Simulation summary

We ran r²SCAN with HSE06 band edges on Ge vacancy in Li4GeO4 in Cmcm (in the growth that favours it most) (remark: further charges may be stable) and found that its E_f(q = -3, EF = E_VBM) is 14.62 eV and its E_f(q = -4, EF = E_VBM) is 19.22 eV.
When CaNb₂O₆ (100) with a ZnAl₂Se₄ (100) overlayer is calculated with r²SCAN+rVV10, the interfacial work of separation is 0.24 J/m^2, the minimum distance across the interface d_min is 3.16 angstrom and the interfacial dipole is 0.68 eV.
We ran DFT (r2SCAN) on Sn₃AsP₂ in I4/mmm and found that its mean Sn Bader volume is 20.4 Å3, its mean As Bader volume is 24.6 Å3 and its mean P Bader volume is 23.8 Å3.
When PtSi on CdZnTe2(001) is calculated with r²SCAN with HSE06 band edges (remark: this method failed a lab check: a barrier's change between two contacts on one III–V crystal; this method failed a lab check: a barrier's change between two nitrides or other such compounds on Si or Ge), the electron injection barrier is 0.73 eV and the hole injection barrier is 0.74 eV.
When SrPbZn₂O₂S₂ in P3m1 is calculated with r²SCAN shifted to the HSE06 gap, the direct optical absorption onset E_onset at 1 μm⁻¹ is 3.39 eV, the computed absorption threshold measured from the band-gap energy is 0.07 eV, the direct optical absorption onset E_onset at 10 μm⁻¹ is 4.09 eV, the optical absorption coefficient for vertical transitions at a wavelength of 589 nm is 0.00 per μm and the theoretical maximum power conversion efficiency of a 0.5 μm thick solar cell from direct absorption is 1.7 %.
When Ni₃In₂Te₂ in C2/m is calculated with vdW-DF-C09, the DOS within ~0.2 eV of EF is 0.492 states/eV per atom.
When LiNbB₄ in Immm is calculated with DFT (PBEsol), the rigidity modulus is 185 GPa and the Young's modulus E is 432 GPa.
When Rb₃Ce₂PaTe₆ in C2/m is calculated with r²SCAN+rVV10, the Pa 5f orbital occupancy per atom is 2.0, the occupied Pa 5f band centre relative to EF is -0.75 eV, the Te 5s orbital occupancy per atom is 1.7, the occupied Te 5s band centre relative to EF is -11.54 eV, the Te 5p orbital occupancy per atom is 4.7 and the occupied Te 5p band centre relative to EF is -3.20 eV.
We ran r²SCAN+D3(BJ) on zirconium ditelluride (ZrTe₂) in R3̄m (under an applied pressure of 1.5 GPa) and found that its lowest optical-branch frequency at the BZ center (negative for an imaginary mode) is 103.7 cm-1.
We ran DFT (r2SCAN) on L12 TaIr3 in Pm-3m (at 600 K) and found that its frequency ω at which the normalized cumulative κL reaches 50% is 113 cm-1 and its frequency ω at which the normalized cumulative κL reaches 90% is 152 cm-1.
We ran DFT (r2SCAN) on a Lu₃Si₅/Si (100) Schottky junction, with segregated Sn and found that its specific interface energy γi is 0.91 J/m^2.
When Sm₂Pt₉Al₁₄ in I4/mmm is calculated with DFT (PBEsol), the V/N is 17.6 Å^3/atom.
When BaSiS₃ in C2/c (at T = 300 K) is calculated with r²SCAN+rVV10, the median MFP of heat-carrying phonons is 49 nm, the median vg (heat carriers) is 2.0 km s⁻¹ and the median relaxation time of heat-carrying phonons is 20 ps.
We ran DFT (r2SCAN) on hcp silver in P6₃/mmc (remark: without LO-TO splitting) and found that its highest optical phonon frequency at Γ is 163 cm-1.
We ran DFT (r2SCAN) on Ti2Pt2AlSb in I-42d and found that its r2SCAN Eg w/o SOC is 0.95 eV.
We ran rVV10 on SnO in Pmn21 (-1% biaxial strain in the (001) plane) and found that its V/N is 19.6 Å^3/atom. When unstrained SnO (P4/nmm) is measured, the volume is 17.46 Å³/atom (diffraction).